The electron affinity of the rhenium atom is 0.060 eV.

What is the electron affinity of antimony? It is 1.05 eV.

The element lithium has an electron affinity of 0.62 eV.

The electron affinity of the potassium atom is 0.50 eV.